Computed values

CdAl4O7 (space group C2/c) by DFT (r2SCAN) -> volume 12.2 Å³/atom
C14H16N14Zn (space group C2/m) by r²SCAN+rVV10 -> elastic constant (C46) -2.1 GPa
Na3SF (space group Pm-3m) by DFT (r2SCAN) -> volume 16.7 Å³/atom
InAlSb2 (space group R3m), uniaxial strain ∥ [11-20]: +0.8% by DFT (r2SCAN) -> volume 32.4 Å³/atom
Ru4RhAl5 (space group P4/mmm) by DFT (r2SCAN) -> plasma energy (a) 7.0 eV, plasma energy (c) 5.6 eV
CrB-type yttrium monosilicide, (001) slab, outermost layer YSi, subsurface YSi by DFT (r2SCAN) -> tensile surface stress averaged over directions 2.2 N/m
TlGd(CO3)2 (space group C2/c) by DFT (r2SCAN) -> electrons per atom (filled shells, Gd 4f) 7.1, band centre from the valence band top (filled shells, Gd 4f) -2.88 eV, electrons per atom (filled shells, C 2p) 1.4, band centre from the valence band top (filled shells, C 2p) -6.11 eV, electrons per atom (filled shells, O 2p) 4.7, band centre from the valence band top (filled shells, O 2p) -3.21 eV
Li4MnCr3O8 (space group C2/m) by r²SCAN+U shifted to the HSE06 gap -> refractive index at 589 nm (at 6° from a) 1.96, refractive index at 589 nm (nearly perpendicular to the ab plane) 2.12, refractive index at 589 nm (along b) 2.18
RbSrMnBr5 (space group C2/c) by r²SCAN+U+rVV10 -> site moments (Mn) 4.44 μB
CdMn5Al4As4Se6 (space group R3m) by DFT (r2SCAN) -> density 4.32 g/cm³, energy above competing phases 28 meV/atom, cohesive energy 3.68 eV/atom
Ca2PdPtZn (space group Imm2) by DFT (r2SCAN) -> quadrupole coupling size (Pd) 236 MHz, highest NQR line (Pd) 65.2 MHz, field gradient Vzz (Zn) 8.94 ×10²¹ V/m², field gradient's asymmetry (Zn) 0.63, quadrupole coupling size (Zn) 26.4 MHz, highest NQR line (Zn) 7.42 MHz
Yb3Ge5 (space group P-62m) by DFT (r2SCAN) -> electrons per atom (filled shells, Yb 5d) 1.9, band centre from the Fermi level (filled shells, Yb 5d) -3.81 eV, electrons per atom (filled shells, Yb 4f) 13.7, band centre from the Fermi level (filled shells, Yb 4f) -0.33 eV, electrons per atom (filled shells, Ge 4s) 1.3, band centre from the Fermi level (filled shells, Ge 4s) -8.39 eV
Ni2Sc2O7 (space group Fd-3m), Ni vacancy by r²SCAN with HSE06 band edges -> transition level above valence band (+1/0) 1.01 eV, transition level below conduction band (+1/0) 1.00 eV, transition level above valence band (0/-1) 1.34 eV, transition level below conduction band (0/-1) 0.66 eV
BaTiF6 (space group R-3m), Y on Ba's site by r²SCAN with HSE06 band edges (remark: further charges may be stable) -> unpaired electrons (charge +1) 0.00, unpaired electrons (charge 0) 1
Mg2TaMoO6 (space group R3) by hybrid DFT (HSE06) -> calculated band gap 3.11 eV
Hf2BSe (space group R3m) by DFT (r2SCAN) -> resistivity from phonons at 300 K (in the basal plane) 26.88 μΩ cm, resistivity from phonons at 300 K (along c) 105.4 μΩ cm, electron-phonon coupling constant λ 0.411, electrons' mean free path at 300 K 4.962 nm
germanium dioxide (space group Ima2) by DFT (PBEsol) -> lowest optical phonon at the zone centre (negative if imaginary) 74.47 cm⁻¹, mean electronic relative permittivity 2.470, long-wavelength refractive index (mean over directions) 1.571; vs measured: GeO2 (P42/mnm): electronic permittivity 4.1 (in the basal plane); GeO2 (amorphous): refractive index 1.606 (fused)
CsHoCdTe3 (space group Cmcm), vacant Cd site, Δμ at the growth limit of lowest defect ΔH_f by r²SCAN+rVV10 with HSE06 band edges -> formation energy with Fermi level in mid gap 0.20 eV
PbSc2Te4 (space group P2/m) by DFT (r2SCAN) -> calculated band gap 0.95 eV
VTaCSi (space group P-3m1), C-site O (next to 6 V), 1 of 8 replaced by DFT (PBEsol) -> density of states within about 0.4 eV of the Fermi level 0.497 states/eV per atom
KNdGeS4 (space group P21), absolute temperature 300 K by r²SCAN+rVV10 -> cubic forces at classical thermal displacements percent of harmonic 19, four phonon percent of heat carrying phonons scattering 11, tunnelling percent of conductivity 13
Y2AuAlO5 (space group P-6m2), (21-30) slab by DFT (r2SCAN) -> surface energy 0.95 J/m2
C13H15Cl2NO2 (space group P-1) by r²SCAN+rVV10 -> elastic constant (C11) 17.3 GPa, elastic constant (C12) 8.8 GPa, elastic constant (C13) 13.3 GPa, elastic constant (C22) 24.9 GPa, elastic constant (C23) 11.6 GPa, elastic constant (C33) 24.2 GPa
Ir3Pt (space group R-3m) by DFT (r2SCAN) -> elastic constant (C11) 617 GPa, elastic constant (C12) 232 GPa, elastic constant (C13) 204 GPa, elastic constant (C33) 607 GPa, elastic constant (C44) 153 GPa, elastic constant (C14) 28.5 GPa